BaMn2As2 (barium manganese arsenide) (I4/mmm, no. 139) / r2SCAN meta-GGA / CV at 50 K 46.0 J/(mol K) / CV at 100 K 87.5 J/(mol K) / CV at 200 K 112.5 J/(mol K) / CV at 298 K 119.0 J/(mol K) / CV at 600 K 123.5 J/(mol K) / CV at 1000 K 124.0 J/(mol K) [observed: heat capacity = 130 J/(mol K) (tetragonal ThCr2Si2-type, 300 K, PPMS calorimetry)]
V3Fe4 (I4/mmm, no. 139) / PBEsol+DMFT / Sommerfeld constant 105.07 mJ/(mol K²)
CoSbTe (P21/c, no. 14) / PBEsol+DMFT / Sommerfeld constant 2.538 mJ/(mol K²)
Y3FeC3 (Cmcm, no. 63) / r2SCAN meta-GGA / E above hull 53 meV per atom / cohesive energy (E_coh) 6.04 eV per atom / DOS at EF 0.32 per eV per atom / bare linear specific-heat coefficient γb 5.32 mJ/(mol K²) / crystallographic density Dx 5.36 g/cm^3